Calculated properties

| Formula | Space group | Case | Theory | Remark | Result | measured |
|---|---|---|---|---|---|---|
| zirconium tin selenide ZrSn2Se6 | P-31m, No. 162 | 2D form, 2-layer-thick film | DFT-LDA | - | surface electron affinity 6.1 eV | - |
| lanthanum chloride La2Cl5 | P2_1/m, No. 11 | - | r2SCAN+rVV10 | - | elastic constant (C11) 48.1 GPa; elastic constant (C12) 25.0 GPa; elastic constant (C13) 25.0 GPa; elastic constant (C22) 66.7 GPa; elastic constant (C23) 26.6 GPa; elastic constant (C33) 50.5 GPa | - |
| Sc6CO2N2 | C2/m, No. 12 | - | r²SCAN | - | states at the Fermi level per eV per atom of its element (Sc 3d) 0.46; states at the Fermi level per eV per atom of its element (C 2p) 0.042; states at the Fermi level per eV per atom of its element (O 2p) 0.036; states at the Fermi level per eV per atom of its element (N 2p) 0.031 | - |
| SbOF3 | Immm, No. 71 | - | r2SCAN+rVV10 | - | energy above hull 37 meV/atom; cohesive energy 3.80 eV/atom; density 5.21 g/cm³; formation energy with spin-orbit coupling -2.134 eV/atom | - |
| Cu2Sb-type manganese aluminum germanide | - | under uniaxial strain of +1% in the [001] direction | SevenNet-0 (machine-learned potential) | - | lowest optical phonon at the zone centre (negative if imaginary) 88.23 cm⁻¹ | - |
| ScGe | Pnma | - | r²SCAN | - | plasma frequency 3.74 eV; rms Fermi velocity 4.94 ×10⁵ m/s; resistivity times mean free path 17.6 ×10⁻¹⁶ Ω m²; lowest plasma frequency 2.08 eV; highest plasma frequency 5.50 eV; resistivity times mean free path along best axis 8.14 ×10⁻¹⁶ Ω m² | - |
| sodium terbium erbium telluride Na3TbEr2Te6 | C2/m, No. 12 | - | r2SCAN+rVV10 | - | mean electron effective mass 0.45 electron masses | - |
| La2OSe2 | Pnma, No. 62 | - | r2SCAN+rVV10 | - | vibrational free energy (50 K) 30 meV/atom; vibrational free energy (100 K) 26 meV/atom; vibrational free energy (200 K) 5 meV/atom; vibrational free energy (298 K) -27 meV/atom; vibrational free energy (600 K) -167 meV/atom; vibrational free energy (1000 K) -411 meV/atom | - |
| CrGa4 | Im-3m | holes | r2SCAN + spin-orbit coupling | The undoped crystal's own electrons and holes change the coefficient by 10 μV/K or more up to 10²¹ per cm³ at 300 K, up to 10²¹ at 600 K and up to 10²¹ at 900 K, and the second set's often at heavier doping and lower temperature too. Those values hang on the overlap, and on giving electrons and holes the same relaxation time. HSE06 gives these bands no gap | Seebeck coefficient at 600 K (doping 1e+18 per cm³) 26 μV/K; Seebeck coefficient at 600 K (doping 1e+19 per cm³) 27 μV/K; Seebeck coefficient at 600 K (doping 1e+20 per cm³) 34 μV/K; Seebeck coefficient at 600 K (doping 1e+21 per cm³) 61 μV/K | - |
| Co3Pd intermetallic | P4/nmm, No. 129 | - | r²SCAN | - | shear modulus 61 GPa; Young's modulus 164 GPa | - |
| BiGeTe3 | C2/m | holes | r2SCAN + spin-orbit coupling | The undoped crystal's own electrons and holes change the coefficient by 10 μV/K or more up to 10²⁰ per cm³ at 300 K, up to 10²¹ at 600 K and up to 10²¹ at 900 K, and the second set's often at heavier doping and lower temperature too. Those values, of which some even have their sign reversed, hang on the overlap, and on giving electrons and holes the same relaxation time. r2SCAN can close a real gap. HSE06 gives these bands no gap | Seebeck coefficient at 600 K (doping 1e+21 per cm³) 73 μV/K | - |
| AlN (aluminum nitride) | - | complex formed by a vacancy on the Al sublattice and C on the N site (VAl–CN) | HSE | C_N–v_Al(-4) may not be converged; C_N–v_Al can rearrange into a lower defect; shallow levels aren't counted | lowest stable charge -4 e | - |
| bismuth copper oxide BiCuO2 | C2/m, No. 12 | - | r²SCAN | - | electrons per atom (filled shells, O 2p) 5.1; band centre from the valence band top (filled shells, O 2p) -3.77 eV | - |
| CaLaAgSe3 | P21/m | - | r2SCAN+rVV10 | - | mean electron effective mass 0.53 electron masses | - |
| LaY5Al6 intermetallic | Immm, No. 71 | - | r²SCAN | - | shear modulus 30.9 GPa; Young's modulus 79.7 GPa; Poisson ratio 0.29; density 4.29 g/cm³; hydrostatic bulk modulus 63.3 GPa; universal anisotropy index 6.3 | - |
| WB2 (0001) covered by Ni3Ge (111) | - | - | r2SCAN+rVV10 | - | work of separation 5.07 J/m²; shortest distance across 2.43 Å; contact potential -0.05 eV | - |
| AcMn2I8 | C2/m | - | r2SCAN+U+rVV10 | - | field gradient Vzz (Mn) -1.70 ×10²¹ V/m²; field gradient's asymmetry (Mn) 0.93; quadrupole coupling size (Mn) 13.6 MHz; highest NQR line (Mn) 3.64 MHz; field gradient Vzz (Ac) -9.93 ×10²¹ V/m²; field gradient's asymmetry (Ac) 0.15 | - |
| Y2NbPt3Ge4 | P-4m2 | - | r²SCAN | - | electrons per atom (filled shells, Y 4d) 2.0; band centre from the Fermi level (filled shells, Y 4d) -2.86 eV; electrons per atom (filled shells, Nb 4d) 4.3; band centre from the Fermi level (filled shells, Nb 4d) -2.34 eV; electrons per atom (filled shells, Pt 5d) 8.9; band centre from the Fermi level (filled shells, Pt 5d) -4.20 eV | - |
| scandium bismuth oxide Sc2BiO | P4/nmm, No. 129 | - | r2SCAN with the coupling to phonons | - | Sommerfeld coefficient γ in r2SCAN 5.49 mJ/(mol K²) | - |
| plutonium zinc phosphide PuZn2P2 | P-3m1, No. 164 | - | r²SCAN | - | site moments (Pu) 5.10 μB | - |
| Sr3Rh(CN)3 | P63/m | - | perturbation theory (r2SCAN) | - | electronic permittivity, as AMSET was given it 5.4 | - |
| gold aluminum iodide AuAlI4 | I-4, No. 82 | - | GGA-PBEsol | doubtful | hole mass (harmonic mean over directions) 0.681 m_e | - |
| Ba4As2O | P2_1/m, No. 11 | - | HSE | - | calculated band gap 1.2 eV | - |
| Ba3Sr3Te2Se4 | C2 | - | GGA-PBEsol | - | hole mass (harmonic mean over directions) 0.415 m_e; shear modulus (Hill average) 22.88 GPa; Young's modulus (Hill average) 57.35 GPa; Poisson's ratio (Hill average) 0.254; longitudinal speed of sound in a polycrystal 3.735 km/s | - |
| Ta2FeCoRh2Zn2 | P-4m2 | - | r²SCAN | - | calculated band gap 0.0 eV | - |
| potassium calcium hafnium selenide K2CaHfSe4 | P2/m, No. 10 | - | r2SCAN+rVV10 | - | mean electron effective mass 0.57 electron masses | - |
| yttrium manganese oxide YMn2O6 | P-31m, No. 162 | - | r²SCAN | - | net magnetic moment 0.6 μB per atom | - |
| K2NpGeS4 | P2/m, No. 10 | - | r2SCAN+rVV10 | - | calculated band gap 0.9 eV | - |
| CuV2Te2O10 | P-1, No. 2 | - | r²SCAN | - | elastic constant (C11) 124 GPa; elastic constant (C12) 23.0 GPa; elastic constant (C13) 41.9 GPa; elastic constant (C22) 103 GPa; elastic constant (C23) 44.0 GPa; elastic constant (C33) 187 GPa | - |
| Sr4SnTe5 | I4/mmm | +0.75% uniaxial strain along [001] | GGA-PBEsol | - | lowest optical phonon at the zone centre (negative if imaginary) -51.18 cm⁻¹ | - |
| ThSe (100)/cubic ZnS (110) stack | - | - | r2SCAN+rVV10 with HSE06 band edges | this method failed a lab check: a barrier's change between two metals on one substrate | electron barrier 1.11 eV; hole barrier 2.30 eV | - |
| 6H-barium titanate | - | - | r²SCAN | - | formation energy -3.4 eV per atom | BaTiO3 (P4mm): formation enthalpy -1660 kJ/mol (298 K, Barin's thermochemical tables) |